According to PBEsol+DMFT, C3 Nb2 Ti2 (R-3m) has a largest long-lived d-shell local moment in the paramagnetic state of 0.114 μ_B, a largest instantaneous d-shell moment m_inst of 1.656 μ_B and a ratio of the quasiparticle effective mass to the band mass of 1.117.

According to r2SCAN shifted to the HSE06 gap, Hf1 O5 S1 (C2/c) has an energy at which direct absorption first reaches 1 per micrometre of 6.49 eV, a calculated offset of the absorption onset above the band gap of 0.13 eV, an energy at which direct absorption first reaches 10 per micrometre of 6.79 eV, a direct contribution to the absorption coefficient at 589 nm of 0.00 per μm and a η_max of an ideal 0.5 μm thick solar cell (direct transitions only) of 0.0 %.

At the r2SCAN level, L12 TiPt3 (Pm-3m) shows a C11 of 373 GPa, a C12 of 202 GPa and a C44 of 147 GPa.

At the r2SCAN+U level, Cr1 O1 (Cccm) shows an E_above_hull of 79 meV per atom and a density of 4.80 g/cm3.

At the r2SCAN level, A15 Ti3Sb shows an a-axis lattice constant of 5.207 Å. When it is measured, a = 5.218 Å (diffraction).

At the r2SCAN + spin-orbit coupling level, stannite-type Cu2ZnSiSe4 (remark: The undoped crystal's own electrons and holes change the coefficient by 10 μV/K or more up to 10¹⁸ per cm³ at 900 K, and the second set's often at heavier doping and lower temperature too. Those values hang on the gap, and on giving electrons and holes the same relaxation time. r2SCAN usually makes a gap too narrow. HSE06 gives these bands a gap of 1.50 eV) shows an intrinsic S at T = 600 K (DOS scattering model) of -635 uV/K and an intrinsic S at T = 900 K (DOS scattering model) of -410 uV/K.

According to r2SCAN+U shifted to the HSE06 gap, Mn1 O6 Si2 Sr1 (C2/c) has a refractive index at 589 nm at 33° to the c axis of 1.70, a real part of the refractive index for E ∥ b at 589 nm of 1.73 and a refractive index n at 47° from [100] (λ = 589 nm) of 1.74.

At the r2SCAN+rVV10 level, Bi2 Ge1 S4 (Pnma) shows a bulk/shear modulus ratio of 1.54, a longitudinal sound velocity of 2.84 km s⁻¹, a shear-wave speed cs of 1.68 km s⁻¹, an average elastic wave velocity vm of 1.86 km s⁻¹, a θD of 190 K and a glass limit of κ_lat of 0.41 W m-1 K-1.